Simulation summary

alpha-bismuth monoiodide | r2SCAN+D4 | enthalpy of formation -0.34 eV per atom
tetragonal zirconia | vdW-DF-cx (remark: doubtful: it includes the strain energy of another functional's geometry) | enthalpy of formation -3.62 eV per atom [experiment: ZrO2 (phase not stated): formation enthalpy -1098.2 kJ/mol]
RuYSi [P4/nmm], spin-restricted | DFT (r2SCAN) | enthalpy of formation -0.89 eV per atom
BiLa4O4Br [Imma] | DFT (r2SCAN) | enthalpy of formation -3.16 eV per atom
Au3K2RbAs2 [R-3m] | r2SCAN+rVV10 | enthalpy of formation -0.56 eV per atom
CrB-type nickel monoboride, spin-restricted | DFT (r2SCAN) | enthalpy of formation -0.24 eV per atom [experiment: NiB (orthorhombic, Cmcm): formation enthalpy -46.4 kJ/mol (298 K)]
copper indium sulfide [Pna2_1] | r2SCAN+rVV10 | enthalpy of formation -0.63 eV per atom [experiment: CuInS2 (I-42d): formation enthalpy -222 kJ/mol, or -0.574 eV per atom (from 902 to 1,110 K, by Knudsen-cell mass spectrometry)]
NbW3 [Pm-3m] | DFT (PBE) | enthalpy of formation 0.48 eV per atom
Pt4RhMg5 [P4/mmm], spin-restricted | DFT (r2SCAN) | enthalpy of formation -0.82 eV per atom
CrCs4SiP4 [P-1] | r2SCAN+rVV10 | enthalpy of formation -0.57 eV per atom
KGe2I5 [I4/mcm] | r2SCAN+rVV10 | enthalpy of formation -0.60 eV per atom
V2CN [P-6m2] | PET-OMat-S (machine-learned potential) | enthalpy of formation -0.76 eV per atom
AgTi3Te6 [P-31m] | r2SCAN+rVV10 | enthalpy of formation -0.71 eV per atom
HfGeN2 [P-6m2] | DFT (PBE) | enthalpy of formation -0.33 eV per atom
VTa2C3 [C2/c] | DFT (LDA) (remark: doubtful: it includes the strain energy of another functional's geometry) | enthalpy of formation -0.63 eV per atom
copper metavanadate [P-1] | DFT (r2SCAN) | enthalpy of formation -2.12 eV per atom
Hf2CrMn2N5 [R-3m] | r2SCAN+rVV10 | enthalpy of formation -1.26 eV per atom
NeLaOBr [P4/nmm] | r2SCAN+rVV10 | enthalpy of formation -2.48 eV per atom
cesium strontium bromide [Pnma] | DFT (PBE) | enthalpy of formation -2.04 eV per atom
actinium sulfide [Pnma] | r2SCAN+rVV10 | enthalpy of formation -2.55 eV per atom
Bi3Zr5O [P6_3/mcm] | DFT (PBEsol) | enthalpy of formation -0.89 eV per atom
CuAl2-type CuIn2 [I4/mcm] | DFT (LDA) | enthalpy of formation -0.02 eV per atom
CrNiF6 [Pn-3] | r2SCAN+U | enthalpy of formation -2.51 eV per atom
AgAuCl4 [I4/m] | rev-vdW-DF2 | enthalpy of formation -0.40 eV per atom